Calculated properties

Formula, Space group, System, measured, Functional, Remark, Result
CsIn2Cl3, Pmc21, -, -, r²SCAN+rVV10, -, nearest neighbours (In–Cl) 2.66 Å; nearest neighbours (Cs–Cl) 3.41 Å
BaAu3Bi3, P63/m, "(0001) surface, 4.8 Å film", -, HSE06, -, theoretical band gap 0.0 eV
bilayer with WSSe on top of Mo0.5W0.5S2, -, -, -, r²SCAN+rVV10 with HSE06 band edges, -, electron barrier from the lower sheet into the upper 0.646 eV
tetragonal LaYRh2B2N2, P4mm, -, -, r2SCAN, -, nearest neighbours (B–N) 1.46 Å; nearest neighbours (Rh–B) 2.18 Å; nearest neighbours (Y–N) 2.35 Å; nearest neighbours (La–N) 2.42 Å
LaHg2, P6/mmm, -, -, r2SCAN, -, states at the Fermi level per eV per atom of its element (La 5d) 1.14; states at the Fermi level per eV per atom of its element (La 4f) 0.16; states at the Fermi level per eV per atom of its element (Hg 5d) 0.020
monoclinic Ti2Pt3Zn(100) surface, C2/m, thickness t = 8.2 Å, -, LDA, doubtful, work function 4.0 eV
monoclinic HgIn2Se3Br2, C2, -, -, r²SCAN+rVV10, -, formation energy -0.6 eV per atom
monoclinic Cd3(AsO4)2 (cadmium arsenate), P21/c, "In_{Cd} defect, crystallographic site 4e at (0.05, 0.12, 0.16), synthesis conditions most favoring the defect", -, r²SCAN with HSE06 band edges, -, formation energy with Fermi level at valence band top (charge +1) -2.48 eV; formation energy with Fermi level at valence band top (charge 0) 0.99 eV
rhombohedral CsRb2YI6, R3, -, -, r2SCAN, without LO-TO splitting, highest zone-center phonon frequency 153 cm⁻¹
orthorhombic SiSb2, Pbam, -, -, r²SCAN+rVV10, -, hole density of states mass 0.72 m_e; effective density of valence states at 300 K 1.5e+19 per cm³; distance to the next valence band 0.00 eV
cubic Laves phase LaRh2, -, -, volume = 18.49 Å³/atom (diffraction), LAK, -, volume 20 Å³ per atom
tetragonal MnRu5Ga4, P4/mmm, -, -, r2SCAN, -, transverse speed of sound in a polycrystal 3.276 km/s; elastic Debye temperature 457.2 K